Calculated properties

At the PBEsol+DMFT level, Ru3Ga [Pm-3m] (on the lattice of Fe3Ga) shows a linear specific heat coefficient γ of 15.256 mJ/(mol K²).
At the PBEsol+DMFT level, TaNbAl6 [P4/mmm, no. 123] shows a linear specific heat coefficient γ of 15.848 mJ/(mol K²).
At the PBEsol+DMFT level, PrMnSi [P4/nmm, no. 129] shows a linear specific heat coefficient γ of 27.438 mJ/(mol K²).
At the PBEsol+DMFT level, Y6NiGe2 [P-62m, no. 189] shows a linear specific heat coefficient γ of 27.729 mJ/(mol K²).
At the PBEsol+DMFT level, C49 TiSi2 [Cmcm] shows a linear specific heat coefficient γ of 1.815 mJ/(mol K²). In the lab, TiSi2 (Fddd) shows a Sommerfeld coefficient of 3.36 mJ/(mol K²) (from 1.6 to 22 K, from the heat capacity, on a single crystal).
At the PBEsol+DMFT level, Y3PdAg2 [P4/mmm] shows a linear specific heat coefficient γ of 11.310 mJ/(mol K²).
According to PBEsol+DMFT, Nb2GaCl6 [C2/m, no. 12] has a linear specific heat coefficient γ of 1.782 mJ/(mol K²).
At the PBEsol+DMFT level, Y2RuSi [Amm2, no. 38] shows a linear specific heat coefficient γ of 5.796 mJ/(mol K²).
At the PBEsol+DMFT level, Ir3Ni [R-3m] shows a linear specific heat coefficient γ of 12.964 mJ/(mol K²).
According to PBEsol+DMFT, BaSrCo2Ga2Sn4 [Amm2] (on the lattice of BaSrPt2Ga2Sn4) has a linear specific heat coefficient γ of 23.18 mJ/(mol K²).
According to PBEsol+DMFT, Pt2PdSe6 [P-31m] has a linear specific heat coefficient γ of 5.076 mJ/(mol K²).
According to PBEsol+DMFT, iron monoboride (FeB) [Cmcm, no. 63] (+4.5% shear strain between [100] and [001]) has a linear specific heat coefficient γ of 28.16 mJ/(mol K²). Experimentally, unstrained FeB (Pnma) has a Sommerfeld coefficient of 10.33 mJ/(mol K²).
According to PBEsol+DMFT, Zr2TiSi2 [P4/mbm, no. 127] has a linear specific heat coefficient γ of 14.455 mJ/(mol K²).
According to PBEsol+DMFT, VC2 [P6/mmm, no. 191] (on the lattice of VB2) has a linear specific heat coefficient γ of 6.633 mJ/(mol K²).
At the PBEsol+DMFT level, dicobalt nitride (Co2N) [Pnnm, no. 58] (+2.4% biaxial strain in the (001) plane, other dimensions held) shows a linear specific heat coefficient γ of 16.767 mJ/(mol K²).
According to PBEsol+DMFT, Rh5Fe [P4/mmm, no. 123] (at 15 GPa) (remark: not the ground state) has a linear specific heat coefficient γ of 34.278 mJ/(mol K²).